Crystal	Space group	experimental value	Theory	Result
monoclinic PTeSe3	P21/c	-	HSE06	calculated least direct gap 1.60 eV; calculated band gap with spin-orbit coupling 1.47 eV; calculated least direct gap with spin-orbit coupling 1.61 eV
orthorhombic CuF2	Pbca	-	HSE06	calculated least direct gap 5.02 eV
CuAuGa2Se4	I-42m	-	HSE06	calculated least direct gap 0.43 eV; calculated band gap with spin-orbit coupling 0.37 eV; calculated least direct gap with spin-orbit coupling 0.37 eV
monoclinic Ga2MgGeO6	C2/c	-	r2SCAN	calculated least direct gap 2.97 eV
monoclinic Bi8Ge3O18	Cc	-	HSE06	calculated least direct gap 3.19 eV
rhombohedral Sc2Cs3Cl9	R-3c	-	r²SCAN+rVV10	calculated least direct gap 4.31 eV
Y2Ag2NpS6	C2/m	-	r2SCAN	calculated least direct gap 1.39 eV; calculated band gap with spin-orbit coupling 1.22 eV
C7H6O4S	P21/c	-	r²SCAN+rVV10	calculated least direct gap 3.11 eV
2H-WSeS	-	WSeS (alloy, P63/mmc): optical gap = 1.77 eV (1 layer, micro-photoluminescence peak)	HSE06	calculated least direct gap 2.11 eV
SiO(NO3)2	Fmmm	-	r²SCAN+rVV10	calculated least direct gap 4.00 eV
monoclinic CdTeO4	P2/c	-	HSE06	calculated least direct gap 2.72 eV; calculated band gap with spin-orbit coupling 2.32 eV; calculated least direct gap with spin-orbit coupling 2.72 eV
monoclinic GaZnCsAs2	C2/m	-	HSE06	calculated least direct gap 1.09 eV; calculated band gap with spin-orbit coupling 0.92 eV
Ni2SiO4 spinel	-	-	HSE06	calculated least direct gap 4.97 eV
orthorhombic Ca4PNSe	Cmcm	-	r2SCAN	calculated least direct gap 1.40 eV
CaScAsO	Pmma	-	r2SCAN	calculated least direct gap 0.23 eV
trigonal MnCaTeO6	P-31c	-	HSE06	calculated least direct gap 4.32 eV; calculated band gap with spin-orbit coupling 4.32 eV
monoclinic LiGeF5	C2/c	-	r2SCAN	calculated least direct gap 6.55 eV
FrFeMo2O8	P-3	-	HSE06	calculated least direct gap 3.98 eV; calculated band gap with spin-orbit coupling 3.93 eV
SrPbHf2O6	Pmn21	-	HSE06	calculated least direct gap 4.85 eV; calculated band gap with spin-orbit coupling 4.18 eV
Gd2W4O15	P21/c	-	HSE06	calculated least direct gap 5.51 eV; calculated band gap with spin-orbit coupling 5.40 eV
orthorhombic BaH4P2O4	Ccce	-	HSE06	calculated least direct gap 6.78 eV; calculated band gap with spin-orbit coupling 6.58 eV
monoclinic USr2Cs3O6	C2/m	-	HSE06	calculated least direct gap 2.94 eV
cubic BiRhTi	F-43m	-	HSE06	calculated least direct gap 2.06 eV; calculated band gap with spin-orbit coupling 1.22 eV; calculated least direct gap with spin-orbit coupling 2.07 eV
rhombohedral SnLa3Na3S8	R-3m	-	HSE06	calculated least direct gap 1.84 eV; calculated band gap with spin-orbit coupling 1.78 eV; calculated least direct gap with spin-orbit coupling 1.78 eV
Fr3WF8	I-42m	-	r²SCAN+U	calculated least direct gap 3.67 eV; calculated band gap with spin-orbit coupling 3.41 eV
Y6C3OS2	C2/m	-	HSE06	calculated least direct gap 0.46 eV; calculated band gap with spin-orbit coupling 0.33 eV; calculated least direct gap with spin-orbit coupling 0.46 eV
zinc-blende MnSe	F-43m	MnSe (F-43m): band gap = 3.4 eV (film)	HSE06	calculated least direct gap 3.26 eV
zincblende ZnTe	-	band gap = 2.26 eV (298 K), band gap = 2.26 eV (bulk)	GW (G0W0 from r²SCAN)	calculated least direct gap 2.65 eV; quasiparticle weight at valence top 0.78; quasiparticle weight at conduction bottom 0.80; calculated band gap with spin-orbit coupling 2.38 eV; calculated least direct gap with spin-orbit coupling 2.38 eV
cubic BaKSb	F-43m	-	HSE06	calculated least direct gap 1.95 eV
tetragonal MnTe	P4/nmm	MnTe (B8, P63/mmc): optical gap = 1.3 eV; MnTe (NiAs type, P63/mmc): smallest direct gap = 1.3 eV (approximate)	HSE06	calculated least direct gap 2.41 eV; calculated band gap with spin-orbit coupling 1.99 eV
hexagonal Sr3Ba3Sb2N2	P63/mmc	-	HSE06	calculated least direct gap 1.38 eV; calculated band gap with spin-orbit coupling 1.28 eV
orthorhombic Mg2SrSe4	Immm	-	HSE06	calculated least direct gap 2.19 eV